Formula, Space group, System, Method, Remark, Result, experiment
tetragonal Sr2Cu2TeSF2, "P4mm, tetragonal", -, r²SCAN, -, "3p-projected electron count per S site in the occupied bands 5.2; sulfur 3p band centre (filled states only, valence band top at zero) -4.05 eV; 2p-projected electron count per F site in the occupied bands 5.8; fluorine 2p band centre (filled states only, valence band top at zero) -6.32 eV", -
orthorhombic Sb2O5, "Fdd2, orthorhombic", "+2% biaxial strain parallel to (001), zero out-of-plane strain", CAM-B3LYP+SOC, -, theoretical energy gap 5.33 eV, Sb2O5 (phase not stated): band gap 3.0 eV (anodic passive film on the metal)
SnO, -, "F migration by the interstitial mechanism, tetragonal, charge -1", RPA+ on r2SCAN's orbitals, this method missed its lab check, migration energy within the (0 0 1) plane 0.15 eV, -
tetragonal Fe2CoGa5, "P4/mmm, tetragonal", "double counting: fixed, bands: pbesol, kelvin: 600", PBEsol+DMFT at 600 K with a fixed double counting, -, "magnetic-ion character at the poorer band edge in DMFT, set to 0 if gapless or if a wide band determines the gap 0.00 %", -
tetragonal AcRuSbO, "P4/nmm, tetragonal", -, r²SCAN, -, volume per atom 21.5 Å^3/atom, -
monoclinic Zr2AlGe, "P2_1/m, monoclinic", -, r²SCAN, -, ε1 at 633 nm 6.4; imaginary relative permittivity (2nk) at 633 nm 17, -
apatite-type Ba5Mn3O12F, -, -, r2SCAN+U, -, valence band edge splitting ΔEv between spin channels 0.03 eV; fully spin-polarised energy range at the bottom of the conduction band 0.03 eV, -
trigonal Zr3S2Se4, "P-3m1, trigonal", -, SCAN+rVV10, -, theoretical energy gap 0.58 eV, -
trigonal Ba10(PO4)6S, "P-3, trigonal", -, HSE, -, theoretical energy gap 4.25 eV, -
trigonal MgZnS2, "P3m1, trigonal", superlattice period 1 + 1, HSE, -, compression modulus 66 GPa, -
orthorhombic Mg3Ni2Cu, "Cmmm, orthorhombic", -, r²SCAN, -, modulus of rigidity 34.0 GPa; elastic modulus 90.7 GPa; lateral contraction ratio ν 0.33; crystal density 4.95 g/cm3; incompressibility K 90.3 GPa; universal elastic anisotropy index 8.7, -
orthorhombic TaWMo2Si8, "Pmmm, orthorhombic", -, r²SCAN, -, average DOS within approximately ±0.4 eV of the Fermi level 0.202 states/eV per atom, -
tetragonal Zn2TiO4, "P4_122, tetragonal", -, r²SCAN, -, volume per atom 10.8 Å^3/atom, volume 10.81 Å³/atom (diffraction)
hexagonal KMo3S3, "P6_3/m, hexagonal", -, HSE06+SOC, -, electrical conductivity per relaxation time σ/τ of the undoped material at 300 K 69 ×10¹⁸ per Ω m s; electrical conductivity per relaxation time σ/τ of the undoped material at 600 K 84 ×10¹⁸ per Ω m s; electrical conductivity per relaxation time σ/τ of the undoped material at 900 K 87 ×10¹⁸ per Ω m s, -
monoclinic TaMoS3Te, "Pm, monoclinic", "neutral vacancy on the Ta sublattice (4-fold site), 24-atom simulation cell", r2SCAN+D3(BJ), -, average DOS within approximately ±0.4 eV of the Fermi level 0.225 states/eV per atom, -
rhombohedral ZnSb2Se, "R3m, rhombohedral", -, PBEsol+D3, -, Voigt–Reuss–Hill shear modulus 18.32 GPa; E_Hill 48.78 GPa; second-order elastic constant C11 80.89 GPa; second-order elastic constant C12 37.02 GPa; second-order elastic constant C13 33.34 GPa; second-order elastic constant C33 67.61 GPa, -